r2SCAN predicts that cubic MnO4V2 (remark: the magnetic order is undecided) has a Js of 0.46 T. Experimentally, it has a saturation moment per atom of 0.293 μB (spinel).
r2SCAN gives Au2InSb in Pm a total DOS at the Fermi energy calculated with SOC of 0.39 per eV per atom.
r2SCAN gives F6KScZn in Imma a hole effective mass along [100] of 1.3 m_e.
HSE06 with spin–orbit coupling predicts that BaGe2As2 in P42mc has an a-axis electrical conductivity per relaxation time σ/τ of the undoped material at 600 K of 0.0055 ×10¹⁸ per Ω m s, an a-axis electrical conductivity per relaxation time σ/τ of the undoped material at 900 K of 0.095 ×10¹⁸ per Ω m s, an intrinsic σ/τ along c at 600 K of 0.0037 ×10¹⁸ per Ω m s and an intrinsic σ/τ along c at 900 K of 0.062 ×10¹⁸ per Ω m s.
r2SCAN+rVV10 predicts that Ag4Ba2GeSb3 in P-4m2 has a mean Bader charge on barium atoms of 1.31 e, a mean Bader charge on silver atoms of -0.25 e, a mean Bader charge on germanium atoms of -0.19 e and a mean Bader charge on antimony atoms of -0.48 e.
r2SCAN+U predicts that AcMgO6Pu in P312 has an E_hull of 44 meV/atom and a crystallographic density Dx of 7.26 g/cc.
r2SCAN+D3(BJ) predicts that AlCuGa in P4/nmm has an enthalpy of formation of -0.15 eV/atom.
vdW-DF-cx gives alpha-GaTe (remark: without LO-TO splitting) a highest Γ-point phonon frequency of 275 cm-1. When it is measured, the highest zone-centre phonon is 283 cm⁻¹ (monoclinic layered, single crystal, 300 K, micro-Raman).
PBEsol predicts that Cu3SbSe4 in Amm2 has a theoretical bandgap energy of 0.00 eV. Experiment gives Cu3SbSe4 (I-42m) a band gap of 0.3 eV.
r2SCAN predicts that AgNO5Te in Pbcn has a phonon free energy at 50 K of 78 meV/atom, a phonon free energy at 100 K of 75 meV/atom, a phonon free energy at 200 K of 60 meV/atom, a phonon free energy at 298 K of 38 meV/atom, a phonon free energy at 600 K of -63 meV/atom and a phonon free energy at 1000 K of -250 meV/atom.
r2SCAN+rVV10 predicts that InSbZr in P4/nmm has a mean Bader charge on zirconium atoms of 1.18 e, a mean Bader charge on indium atoms of 0.08 e and a mean Bader charge on antimony atoms of -1.26 e.
r2SCAN+U+rVV10 shifted to the HSE06 gap gives NaCoBr3 in Ama2 a direct-transition absorption onset at α = 1 × 10⁴ cm⁻¹ of 4.16 eV, a theoretical absorption edge offset above Eg of 0.16 eV, a direct-transition absorption onset at α = 10 × 10⁴ cm⁻¹ of 4.39 eV, an α at 589 nm (direct transitions only) of 0.00 per μm and an ideal solar cell efficiency η (thickness L = 0.5 μm, direct absorption) of 0.0 %.
r2SCAN predicts that YRh3O6 in Cmmm has a maximum local spin magnetic moment μ_spin within a sphere of 0.70 μ_B.
r2SCAN+rVV10 gives ClH2I3La2 in P3m1 a centroid of the occupied I 5p PDOS (E_VBM = 0) of -1.24 eV, a Cl 3p electron count per atom (filled states) of 5.4 and a centroid of the occupied Cl 3p PDOS (E_VBM = 0) of -2.85 eV.
r2SCAN with HSE06 band edges predicts that Al vacancy in Ca11Al14O32 in C2 (site 2a at 0 0.74 0) (remark: further charges may be stable) has a (1+/0) defect level above the top of the valence band of 1.07 eV, a (1+/0) defect level below the bottom of the conduction band of 3.82 eV, a (0/1-) defect level above the top of the valence band of 1.80 eV, a (0/1-) defect level below the bottom of the conduction band of 3.09 eV, a (2-/3-) defect level above the top of the valence band of 3.84 eV and a (2-/3-) defect level below the bottom of the conduction band of 1.06 eV.
r2SCAN gives D022 ZrAl3 in I4/mmm a Fermi-level DOS projected onto Zr 4d orbitals (per eV per Zr atom) of 0.74 and a Fermi-level DOS projected onto Al 3p orbitals (per eV per Al atom) of 0.14.